Cu2Sb2S5 in #12, nanosheet, 1 layer by PBEsol+DMFT → coefficient of the T-linear term in the electronic heat capacity 13.446 mJ/(mol K²)
Co7Al in Fm-3m, +1.5% biaxial strain in the (001) plane by PBEsol+DMFT → coefficient of the T-linear term in the electronic heat capacity 70.896 mJ/(mol K²)
Sr2Pd3PtSi4 in P-4m2 by DFT (r2SCAN) → E above hull 37 meV per atom, cohesive energy 4.81 eV atom⁻¹, total density of states (TDOS) at E_F 0.43 per eV per atom, bare electronic specific heat coefficient γ 10.1 mJ/(mol K²), D_calc 7.20 g/cm^3, SOC-corrected formation energy -0.780 eV atom⁻¹
Y3NiZn in #69 by DFT (r2SCAN) → E above hull 67 meV per atom, cohesive energy 3.94 eV atom⁻¹, total density of states (TDOS) at E_F 0.78 per eV per atom, bare electronic specific heat coefficient γ 9.20 mJ/(mol K²), D_calc 5.59 g/cm^3
a-HfZrTaSiOx (Hf:Zr:Ta:Si = 57:23:15:5) by r²SCAN+rVV10 (remark: a learned potential made the glass) → phonon entropy at 300 K 2.36 k_B per atom, zero-point vibrational energy (ZPVE) 70.1 meV per atom
Y2GaSi in #11 by DFT (r2SCAN) → E above hull 0.0 meV per atom, cohesive energy 4.79 eV atom⁻¹, total density of states (TDOS) at E_F 0.37 per eV per atom, bare electronic specific heat coefficient γ 3.48 mJ/(mol K²), D_calc 5.02 g/cm^3
MgLaNi2Sb2 in #164 by PBEsol+DMFT → coefficient of the T-linear term in the electronic heat capacity 8.646 mJ/(mol K²)
CuAl2-type FeGe2 by PBEsol+DMFT → coefficient of the T-linear term in the electronic heat capacity 32.37 mJ/(mol K²)
Co4PtPd4 in #139 by PBEsol+DMFT → coefficient of the T-linear term in the electronic heat capacity 293.94 mJ/(mol K²)
CaMg9Au3 in #12 by DFT (r2SCAN) → E above hull 81 meV per atom, cohesive energy 2.48 eV atom⁻¹, total density of states (TDOS) at E_F 0.41 per eV per atom, bare electronic specific heat coefficient γ 12.6 mJ/(mol K²), D_calc 5.18 g/cm^3, SOC-corrected formation energy -0.360 eV atom⁻¹
MgZr3P4 in P2/c by DFT (r2SCAN) → E above hull 30 meV per atom, cohesive energy 5.36 eV atom⁻¹, total density of states (TDOS) at E_F 0.36 per eV per atom, bare electronic specific heat coefficient γ 6.80 mJ/(mol K²), D_calc 4.69 g/cm^3
Ba2Nb5O9 in P4/mmm by DFT (r2SCAN) → mean atomic volume V_at (T = 300 K) 13.50 Å3/atom, theoretical density at a temperature of 300 K 6.79 g/cm^3, B_static 192 GPa, B(0 K) 187 GPa, B(300 K) 184 GPa, constant-pressure heat capacity at 300 K 328 J/(mol K); vs experiment: volume = 13.29 Å³/atom (diffraction)
In3BiTe in P21/m by r²SCAN+rVV10 → E above hull 81 meV per atom, cohesive energy 2.71 eV atom⁻¹, total density of states (TDOS) at E_F 0.02 per eV per atom, bare electronic specific heat coefficient γ 0.30 mJ/(mol K²), D_calc 7.10 g/cm^3, SOC-corrected formation energy -0.106 eV atom⁻¹
MgMoRh6 in #123 by DFT (r2SCAN) → E above hull 24 meV per atom, cohesive energy 5.26 eV atom⁻¹, total density of states (TDOS) at E_F 1.03 per eV per atom, bare electronic specific heat coefficient γ 19.52 mJ/(mol K²), D_calc 10.83 g/cm^3
ZnPtS2 in #131 by PET-MAD, harmonic, on a structure that the potential relaxed and DFT didn't → first phononic band gap edge ratio from a machine-learned interatomic potential (upper/lower, 1 when there is no gap) 1.54, MLIP zero-point energy E_ZPE 41.4 meV per atom, S_vib (298 K, MLIP) 117.6 J/(mol K)
FeB in #62 by PBEsol+DMFT → coefficient of the T-linear term in the electronic heat capacity 22.30 mJ/(mol K²); vs experiment: Sommerfeld coefficient = 10.33 mJ/(mol K²)